Computed values

c-Zr3N4, point defect N_i by hybrid DFT (HSE06) → transition level ε(+1/-1) measured from the VBM 0.67 eV, transition level ε(+1/-1) measured down from the CBM 0.90 eV
CuCdPbMgTe4 (P2/m, no. 10) by hybrid DFT (HSE06) → volume per atom 28.6 A^3/atom
RbAuPo (Pmma) by r2SCAN+rVV10 → crystallographic density D_x 7.34 g/cm^3, formation energy with respect to competing phases -7 meV atom⁻¹, atomisation energy per atom 2.97 eV/atom
Co2GeP (P21/c, no. 14) by DFT (r2SCAN) → Co 3d contribution to N(E_F) in states per eV per Co atom 0.24, Ge 4s contribution to N(E_F) in states per eV per Ge atom 0.016, Ge 4p contribution to N(E_F) in states per eV per Ge atom 0.062, P 3p contribution to N(E_F) in states per eV per P atom 0.087
Ni2Pt2Al (C2/m) by hybrid DFT (HSE06) → theoretical band gap 0.00 eV
Y3AlN (Pm-3m), +0.8% biaxial strain in the (111) plane by DFT (r2SCAN) → room-temperature resistivity 26.2 micro-ohm cm
C12H8Br2O2S (C2/c) by r2SCAN+rVV10 → mean atoms-in-molecules (AIM) basin volume for C 11.2 Å^3, mean atoms-in-molecules (AIM) basin volume for H 6.6 Å^3, mean atoms-in-molecules (AIM) basin volume for O 17.4 Å^3, mean atoms-in-molecules (AIM) basin volume for S 6.9 Å^3, mean atoms-in-molecules (AIM) basin volume for Br 36.5 Å^3
yttrium magnesium zirconium oxide (Y2MgZrO6) (P21/c, no. 14) by DFT (r2SCAN) → highest polar LO phonon frequency 695 cm^-1
AgGaSe2 (P-4m2), +0.8% uniaxial strain along [110] by DFT (r2SCAN) → theoretical band gap 0.31 eV; vs lab value: unstrained AgGaSe2 (I-42d): band gap 1.79 eV (single crystal, 80 K, optical absorption edge)
strontium manganese fluoride (SrMnF4) (I41/a, no. 88), (1 1 2) surface plane, top layer F, then 2 F, from the bulk band edges by r2SCAN+U → E_vac − E_VBM 6.35 eV
CdSr2SeO6 (Fm-3m, no. 225) by BEEF-vdW → heat of formation -1.73 eV/atom
beryllium mercury zinc sulfide (BeHgZn2S4) (I-42m, no. 121) by r2SCAN+D3(BJ) → low-frequency dielectric constant 10.4
TaOBr2Cl (C2/m) by hybrid DFT (HSE06) → theoretical band gap 3.41 eV
hexagonal Gd2O3, -3.6% equibiaxial strain in (10-10) by rigid-ion Morse (force field) → minimum optical phonon frequency ω_min at the Γ point (imaginary modes negative) 86.96 cm^-1
ZrGa2 intermetallic (Cmcm, no. 63) by DFT (r2SCAN) → theoretical band gap 0.00 eV
rubidium yttrium copper chloride (RbYCuCl5) (C2/c, no. 15) by r2SCAN+rVV10 → Cu–Cl nearest-neighbor distance 2.30 Å, Y–Cl nearest-neighbor distance 2.62 Å, Rb–Cl nearest-neighbor distance 3.18 Å
SbAs3Se6 (P21/m, no. 11) by HSE06 + spin-orbit coupling → intrinsic thermopower along the most conductive direction at 600 K -433 uV/K, intrinsic thermopower along the most conductive direction at 900 K -322 uV/K, Seebeck coeff. (intrinsic, 2nd most conductive direction, 600 K) -293 uV/K, Seebeck coeff. (intrinsic, 2nd most conductive direction, 900 K) -192 uV/K, intrinsic thermopower along the third most conductive direction at 600 K -346 uV/K, intrinsic thermopower along the third most conductive direction at 900 K -238 uV/K
magnesium mercury selenide (MgHg2Se3) (Imm2, no. 44), hole transport by r2SCAN + spin-orbit coupling (remark: The undoped crystal's own electrons and holes change the coefficient by 10 μV/K or more up to 10¹⁸ per cm³ at 600 K and up to 10¹⁹ at 900 K, and the second set's often at heavier doping and lower temperature too. Those values, of which some even have their sign reversed, hang on the gap, and on giving electrons and holes the same relaxation time. r2SCAN usually makes a gap too narrow. HSE06 gives these bands a gap of 0.88 eV) → maximum power factor divided by relaxation time at room temperature 8.3 ×10¹⁰ W/(m K² s), maximum power factor divided by relaxation time at 600 K 28 ×10¹⁰ W/(m K² s), maximum power factor divided by relaxation time at 900 K 52 ×10¹⁰ W/(m K² s)
Ca3BN3 (P4/mmm) by DFT (r2SCAN) → bandgap pressure coefficient α_P 2.0 meV/GPa, theoretical band-gap deformation potential dE_g/d ln V -0.18 eV, theoretical direct band gap deformation potential ∂E_g,dir/∂ln V -0.22 eV, hydrostatic bulk modulus 87.6 GPa
MAX-phase Ti2AlN(10-10)/zinc-blende aluminum antimonide (110) interface by r2SCAN+rVV10 with HSE06 band edges (remark: this method failed a lab check: a barrier's change between two metals on one substrate) → Φ_Bn 1.00 eV, Φ_Bp 0.55 eV
Sc2MgAg3 intermetallic (P4/mmm, no. 123) by DFT (r2SCAN) → interband imaginary permittivity ε″ at 3 eV 8.5, interband imaginary permittivity ε″ at 5 eV 5.5
manganese nickel germanide (MnNi9Ge2) (P4/mmm, no. 123) by DFT (r2SCAN) → magnetisation μ_0M 0.61 T, spin polarisation at the Fermi level -48 %
Cu5Zn2Si (I4/mmm) by DFT (r2SCAN) → shear modulus of elasticity 42.2 GPa, elastic modulus (E) 116 GPa, Poisson's ratio 0.37, crystallographic density D_x 8.22 g/cm^3, hydrostatic bulk modulus 146 GPa, universal anisotropic index 10
SeTe (C2/m, no. 12), +1% equibiaxial strain in (001) by rev-vdW-DF2 → DOS within ~0.2 eV of E_F 0.346 states/eV per atom, average Fermi velocity 7.530 10⁵ m/s, ΔE vs. the undeformed cell 0.990 meV atom⁻¹, avg. in-plane stress (+ = tension) 0.473 GPa